Calculated properties

Formula  Symmetry  System  expt.  Method  Remark  Result
calcium sulfite (CaSO3)  R-3, no. 148  -  CaSO3 (phase not stated): formation enthalpy = -1156 kJ/mol, or -2.396 eV/atom (298 K)  r2SCAN  -  formation energy -2.27 eV/atom
SrMg2ZnF8  Cmmm  -  -  r2SCAN  -  bulk modulus 89 GPa
strontium yttrium hafnium arsenide Sr2YHfAs4  P2/m, no. 10  -  -  r²SCAN+rVV10  -  states at the Fermi level per eV per atom of its element (Sr 4d) 0.17; states at the Fermi level per eV per atom of its element (Y 4d) 0.15; states at the Fermi level per eV per atom of its element (Hf 5d) 0.13; states at the Fermi level per eV per atom of its element (As 4s) 0.004; states at the Fermi level per eV per atom of its element (As 4p) 0.50
Sn3Ti2S4Se6  P3m1, no. 156  -  -  HSE06+D3(BJ)  -  calculated smallest direct gap 0.353 eV; hole mass (harmonic mean over directions) 0.196 m_e
Cu-Au-Al compound Cu2Au5Al  Pbam, no. 55  -  -  r2SCAN  -  elastic constant (C44) 42.3 GPa; elastic constant (C55) 39.2 GPa; elastic constant (C66) 16.9 GPa
bismuth tungsten oxide Bi17W3O34  P1, no. 1  -  -  r²SCAN+U  -  mean Bader basin volume (Bi) 20.3 Å³; mean Bader basin volume (W) 9.4 Å³; mean Bader basin volume (O) 14.5 Å³
Sc-Ga-Al compound ScGa3Al2  Cmmm, no. 65  -  -  r2SCAN  -  states at the Fermi level per eV per atom of its element (Sc 3d) 0.42; states at the Fermi level per eV per atom of its element (Ga 4s) 0.084; states at the Fermi level per eV per atom of its element (Ga 4p) 0.18; states at the Fermi level per eV per atom of its element (Al 3p) 0.14
strontium indium tantalum oxide Sr2InTaO6  I4/m, no. 87  strontium-site lithium, growth conditions giving the lowest defect formation energy  -  r²SCAN with HSE06 band edges  The perfect crystal gains by a distortion that a defect or a carrier set off in another calculation, so it is probably unstable at 0 K, and these numbers are for the undistorted form  formation energy with Fermi level at valence band top (charge 0) 2.28 eV; formation energy with Fermi level at valence band top (charge -1) 3.31 eV
GaCrGeO6  P42nm  -  -  r²SCAN+U  -  field gradient Vzz (Ga) 1.95 ×10²¹ V/m²; field gradient's asymmetry (Ga) 0.14; quadrupole coupling size (Ga) 8.08 MHz; highest NQR line (Ga) 4.05 MHz; field gradient Vzz (Cr) 8.00 ×10²¹ V/m²; field gradient's asymmetry (Cr) 0.25
CsPd2Sb  Pmmn  -  -  r2SCAN  -  density 6.55 g/cm³; energy above competing phases -44 meV/atom; cohesive energy 3.35 eV/atom; states at Fermi level 0.46 per eV per atom
Cu2CdGeTe2Se2  C2  -  -  r²SCAN+rVV10  -  elastic constant (C44) 32.5 GPa; elastic constant (C55) 20.6 GPa; elastic constant (C66) 33.2 GPa; elastic constant (C15) -9.9 GPa; elastic constant (C25) 0.3 GPa; elastic constant (C35) 7.9 GPa
K2VCl3F  Immm  -  -  PBEsol+SOC  not the ground state  net magnetic moment 0.43 μB/atom
Y-Zr-Fe compound YZr2Fe9  R-3m, no. 166  -  -  r2SCAN  -  field gradient Vzz (Y) 5.03 ×10²¹ V/m²; field gradient's asymmetry (Y) 0.00; field gradient Vzz (Zr) 1.51 ×10²¹ V/m²; field gradient's asymmetry (Zr) 0.00; quadrupole coupling size (Zr) 6.43 MHz; highest NQR line (Zr) 1.93 MHz
lutetium monosilicide (LuSi)  Pnma, no. 62  -  -  r2SCAN  -  bulk modulus 101 GPa
Hf3S4Te2  C2/m  -  -  r²SCAN+D3(BJ)  -  lattice constant a 15.07 Å; lattice constant b 3.717 Å; lattice constant c 8.923 Å; density 6.431 g/cm³; mean distance to the nearest neighbour 2.591 Å; β of the conventional cell 108.4 °
Ag3PO4  P-43n  -  a = 6.004 Å (diffraction structure determination)  MS2  -  lattice constant a 6.007 Å